Computed values

[PET-OMat-S (machine-learned potential)] Mg₂Hf₂AsP₃ (Pm, monoclinic): V/N = 19 Å³/atom
[r2SCAN+rVV10] Fr₂NaAs (P6₃/mmc, hexagonal): V/N = 43 Å³/atom
[r2SCAN+SOC] Zr3Ge3Ta2C2 (Fmmm): V/N = 17 Å³/atom
[r²SCAN] 6H-CaAlSi: V/N = 22 Å³/atom
[r2SCAN+rVV10] GaSe₁₋ₓSₓ (x = 0.75) (P6₃/mmc, hexagonal), random alloy: V/N = 22 Å³/atom
[r²SCAN] Y₂PO (Pmmn, orthorhombic): V/N = 20 Å³/atom
[r2SCAN+SOC] Ti₂W₂CN₃ (Pmm2, orthorhombic): V/N = 10 Å³/atom
[r²SCAN] Co₃MnN₄ (I4̄2m, tetragonal): V/N = 10 Å³/atom
[HISS] Pb3SnSe3S (Cm): V/N = 28 Å³/atom
[PBEsol] Cu₃AlTe₄ (I4̄2m, tetragonal), uniaxial strain ∥ [001]: -1%: V/N = 26 Å³/atom
[r²SCAN] YCuSi (P6₃/mmc, hexagonal): V/N = 19 Å³/atom; vs lab value: volume = 18.49 Å³/atom (diffraction)
[r²SCAN] NbFe₂Ru (F4̄3m, cubic): V/N = 14 Å³/atom
[r²SCAN] ScInS2 (P63/mmc): V/N = 23 Å³/atom
[r²SCAN] MnPtCuZn (F4̄3m, cubic): V/N = 14 Å³/atom
[r²SCAN] Cs2RbGdF6 (Fm-3m): V/N = 23 Å³/atom
[LDA] Ba₂Ag₂S₂Se (C2/m, monoclinic), (001) in-plane biaxial strain of -1.5%: V/N = 26 Å³/atom
[r2SCAN+rVV10] Bi3SiS6 (P-1): V/N = 25 Å³/atom
[r2SCAN+rVV10] Tl₃CeBr₇ (Cm, monoclinic): V/N = 35 Å³/atom
[r²SCAN] La₂MoC₂ (P4₂/mnm, tetragonal): V/N = 18 Å³/atom
[r²SCAN] La5Zn4 (C2/m): V/N = 29 Å³/atom
[PBEsol] ordered Si₀.₂₅Ge₀.₇₅O₂ (P1, triclinic): V/N = 16 Å³/atom
[r²SCAN] V6CoAu (Pm-3): V/N = 13 Å³/atom
[r²SCAN] PoO2 (Pbca): V/N = 15 Å³/atom; vs lab value: PoO2 (Fm-3m): volume = 14.93 Å³/atom (diffraction)
[HSE12s] CoAl₃ (P6₃/mmc, hexagonal), uniaxial strain ∥ [0001]: +1.5%: V/N = 14 Å³/atom
[HSEsol] Ge₂Pb₇C (R3m, rhombohedral): V/N = 31 Å³/atom
[r²SCAN] Sc₄Rh (I4/m, tetragonal): V/N = 22 Å³/atom
[r²SCAN] Rb₂Ir₃S₆ (C2/m, monoclinic): V/N = 23 Å³/atom
[r²SCAN] Ca3Rh3Ge8 (C2/m): V/N = 19 Å³/atom
[r²SCAN] BeCd₃Te₃Se (R3m, rhombohedral): V/N = 30 Å³/atom
[r²SCAN] Y₂Zr₂S₇ (Imm2, orthorhombic): V/N = 20 Å³/atom
[r2SCAN-L] CsPbBr₃ (R3̄c, rhombohedral): V/N = 41 Å³/atom; vs lab value: CsPbBr3 (Pnma): volume = 39.83 Å³/atom (diffraction)
[PBEsol] MoCo₄Ga₃ (I4/mmm, tetragonal): V/N = 12 Å³/atom